Simulation summary

According to linear response in r2SCAN, Ti$_4$GeN$_3$ [P6$_3$/mmc, no. 194] has an electron-phonon coupling constant λ of 0.55.
At the linear response in r2SCAN level, AlB2 [P6/mmm] shows an electron-phonon coupling constant λ of 0.48.
As measured, PdTe2 (P-3m1) has an electron–phonon coupling constant of 0.59 (polycrystal, by McMillan's formula, McMillan formula with mu* = 0.13). According to linear response in r2SCAN, palladium ditelluride [Pnnm, no. 58] has an electron-phonon coupling constant λ of 0.58.
At the linear response in r2SCAN level, LiC5 [C2/m] (spin-orbit: if heavy) shows an electron-phonon coupling constant λ of 0.39.